Computed values

* NaReH2Cl8 (space group P-1): r2SCAN+rVV10 formation energy per atom -1.00 eV per atom
* PbMgK2Te4 (space group I-42m): vdW-DF2 formation energy per atom -0.77 eV per atom
* VCoO3 (space group Cmcm): DFT-PBEsol (remark: doubtful) formation energy per atom -1.68 eV per atom
* Sc2.5Ti2.5Si3 (space group P63/mcm), chemically disordered alloy: DFT-r2SCAN formation energy per atom -0.74 eV per atom
* AlAgY6 (space group I4/mmm): DFT-r2SCAN formation energy per atom -0.16 eV per atom
* InSn (space group P4/mmm): DFT-PBEsol formation energy per atom 0.00 eV per atom
* Sn4Au2PdCo (space group C2/m): SevenNet-l3i5 (machine-learned potential) formation energy per atom -0.25 eV per atom
* zirconium ditelluride (space group P63/mmc): r2SCAN+rVV10 formation energy per atom -0.94 eV per atom; vs expt.: ZrTe2 (P-3m1): formation enthalpy -294.1 kJ/mol (powder, 298.15 K, fluorine combustion calorimetry)
* NiMgSi2O6 (space group C2/c): r2SCAN+U formation energy per atom -2.76 eV per atom
* MoNbTa4 (space group C2/m): DFT-r2SCAN formation energy per atom -0.07 eV per atom
* Ag2SbTe2Se (space group Cmc21): r2SCAN-L (remark: doubtful: it includes the strain energy of another functional's geometry) formation energy per atom -0.04 eV per atom
* NbLaCa2O6 (space group Pc): DFT-r2SCAN formation energy per atom -3.37 eV per atom
* TaCa2CsO5 (space group Immm): DFT-HSE06 formation energy per atom -2.81 eV per atom
* VNIBr3 (space group P-1): r2SCAN+D3(BJ) (remark: doubtful: it relaxed to a cell whose proportions differ from the given one's by over 8%) formation energy per atom -0.71 eV per atom
* SnGdLi (space group P63mc): DFT-r2SCAN formation energy per atom -0.73 eV per atom
* Mo2NbS3Se3 (space group Cm): PET-MAD-S 1.6 (machine-learned potential) (remark: doubtful: it includes the strain energy of another functional's geometry) formation energy per atom -0.96 eV per atom
* SnCd4S5 (space group I4/mmm): TM formation energy per atom -0.58 eV per atom
* CuPt6Ba2Si (space group R-3m): DFT-r2SCAN formation energy per atom -0.69 eV per atom
* RbUI6 (space group C2/m): r2SCAN+rVV10 formation energy per atom -1.12 eV per atom
* La5Ni2Ge5 (space group C2/m): DFT-r2SCAN formation energy per atom -0.79 eV per atom
* Ni3Mn2As (space group R-3m): DFT-r2SCAN formation energy per atom -0.31 eV per atom
* CrScF6 (space group Fm-3m): r2SCAN+U formation energy per atom -3.65 eV per atom
* Mg4S2SeTe (space group Pm): DFT-r2SCAN formation energy per atom -1.44 eV per atom
* Cu4ScMg (space group F-43m): DFT-r2SCAN formation energy per atom -0.23 eV per atom